formula, symmetry, case, expt., method, volume [Å³/atom]
Ti2CuAg3, No. 187, -, -, optB88-vdW, 16.2
La3Ni4Si2, C2/m, -, -, r2SCAN, 19.6
MgAg2In2, No. 59, -, -, r2SCAN, 21.4
Sb2O5, C2/c, -, volume 11.37 Å³/atom (diffraction), PBEsol, 11.6
CuPt-ordered Ga0.5Al0.5As, -, -, -, PBEsol, 22.8
Cs2PbS2, P21/c, -, -, r2SCAN+rVV10, 37.6
CdS (cadmium sulfide), No. 156, -, CdS (F-43m): volume 24.81 Å³/atom (diffraction), HSE06, 25.5
Hf2PdAl, No. 129, -, -, r2SCAN, 18.4
ordered GeIn0.5Ga0.5BiSe, No. 156, superlattice with a 2 + 2 repeat, -, r2SCAN+D3(BJ), 29.2
CsUO3Br, No. 11, -, -, r2SCAN, 24.4
TlAgSr2I6, R3, -, -, r2SCAN+rVV10, 42.2
TaFeGa, No. 189, -, -, r2SCAN, 14.2
Hf2Ni2AlAs, No. 122, under uniaxial strain of +1% in the [001] direction, -, PBEsol, 16.5
antiperovskite Sr3SnO, -, -, -, SCAN, 27.2
Mn6Ni16P7, No. 225, -, volume 11.57 Å³/atom (diffraction), r2SCAN, 11.2
kesterite CZTS, -, -, "volume 20.02 Å³/atom (293 K, diffraction)", PBEsol+D3(BJ), 19.0
Ti5VC3, No. 12, -, -, r2SCAN, 12.7
(C2H10N2)(C4H2O4), No. 2, -, "volume 8.17 Å³/atom (120 K, diffraction)", r2SCAN+rVV10, 7.9
Y2PdZn, No. 123, -, -, r2SCAN, 22.0
ScSeO4, No. 7, -, -, r2SCAN, 14.1
Cs3Rb2AuSb2, No. 166, -, -, r2SCAN+D3(BJ)-ATM, 42.4
ZrNiCuGa, No. 216, -, -, r2SCAN, 14.3
K11Cd2Sb5, No. 2, -, -, r2SCAN+rVV10, 37.9
Fe2Ru9Au, No. 123, -, -, PET-OMat-S (machine-learned potential), 13.6